Computed values

[r²SCAN] Fe4Pd3Pt9 [#160]: ΔHf = -0.27 eV per atom
[r2SCAN+SOC] ScAgZn2 [#225], V_{Sc}× defect, 32-atom cell, from the pure elements: formation enthalpy = 1.29 eV
[r2SCAN+rVV10 with HSE06 band edges] AgInSe2(101) (I-42d)/TlCl(110) (Pm-3m) junction: Ev(AgInSe2) - Ev(TlCl) = 0.992 eV
[r2SCAN+rVV10] In2Sb2Te5 [#164]: calculated density = 6.50 g/cm^3, energy relative to competing phases = 74 meV/atom, crystal binding energy relative to isolated atoms = 2.78 eV per atom, density of states at the Fermi energy = 0.53 per eV per atom
[r2SCAN with HSE06 band edges] CaGa2As2 [#194], C_{As} defect, in the growth that favours it most: formation energy E_f of the defect with charge 0 for a Fermi level at the top of the valence band = 1.39 eV, formation energy E_f of the defect with charge -1 for a Fermi level at the top of the valence band = 1.39 eV
[HSE06] TiV6Mn2 [#12]: theoretical energy band gap = 0.00 eV
[r²SCAN] KCuF5 [#71]: average volume per atom = 13.9 Å³/atom
[r²SCAN] CaMg4Au [#51], (1 0 1) slab, terminated by half a layer of Mg, with Ca beneath: work function Φ = 3.21 eV
[HSE06] amorphous HfAl2O5, In on Hf's site (remark: this method missed its lab check; a learned potential made the glass; often inside a band): site-to-site standard deviation of the vertical transition level (-2 → -3) relative to the valence band maximum = 0.64 eV
[r²SCAN] Cs2Ba2PuO6 [#12]: site-resolved magnetic moment (Pu) = 2.10 μB
[GW (G₀W₀@r2SCAN)] B2SeS [#160], start: r²SCAN: theoretical energy band gap = 3.06 eV
[r2SCAN with HSE06 band edges] orthorhombic BaGeO3, N_{O} defect, site 4a at 0.21 0.29 0.95 (remark: further charges may be stable): no. of unpaired electrons for defect charge +2 = 1, no. of unpaired electrons for defect charge +1 = 0.00, no. of unpaired electrons for defect charge 0 = 1, no. of unpaired electrons for defect charge -1 = 0.00
[r2SCAN+SOC] Rb2NaTlCl6 [P21/c]: valence-band spin splitting = 0.00 meV, spin-splitting coefficient αVB = 0.00 eV Å, conduction-band spin splitting = 0.00 meV, linear spin-splitting coefficient of the conduction band = 0.00 eV Å
[r2SCAN+rVV10] CsLi2I3 [#115]: effective mass of electrons in the (001) plane = 0.44 m0, electron effective mass along c = 2.1 m0
[HSE06] RbNaI2O6 [#6]: theoretical energy band gap = 4.06 eV
[anisotropic Eliashberg theory in r2SCAN] Ba4LaO5 [#79]: Tc (anisotropic Eliashberg, r2SCAN, any SOC correction included) = 0.0 K
[r²SCAN] NpGa3 [Pm-3m]: magnetization M = 0.00 Bohr magnetons per atom
[r2SCAN+rVV10] Ba2BiSbO6(10-14) (R-3) covered by Y5Si3(10-10) (P6_3/mcm): shortest film–substrate distance = 2.05 angstrom, interface dipole Δ = -1.34 eV
[r2SCAN+rVV10] In5AsSe6 [#5]: shear elastic modulus = 17 GPa, modulus of elasticity = 42 GPa
[PBEsol] rock salt CaS: average volume per atom = 22.4 Å³/atom; vs experiment: volume = 23.03 Å³/atom (diffraction)
[r2SCAN+rVV10] Cs4Sr3Br10 [#139]: electron effective mass m* = 0.39 m0
[r²SCAN] MnPd4Au2 [#1]: average volume of manganese atoms by Bader partitioning = 10.9 Å3, average volume of palladium atoms by Bader partitioning = 15.7 Å3, average volume of gold atoms by Bader partitioning = 17.8 Å3
[r2SCAN with HSE06 band edges] gurimite (Ba3V2O8), F_{O} defect, site 6c at 0 0 0.33 (remark: further charges may be stable): (1+/0) defect level above the top of the valence band = 3.93 eV, (1+/0) defect level below the bottom of the conduction band = 1.45 eV
[r2SCAN shifted to the HSE06 gap] Sr3ZnIrO6 [C2/c]: refractive index n at 42° from [100] (λ = 589 nm) = 1.20, index of refraction along b at a wavelength of 589 nm = 1.48, 589 nm refractive index for polarization 39° off the c-axis = 1.46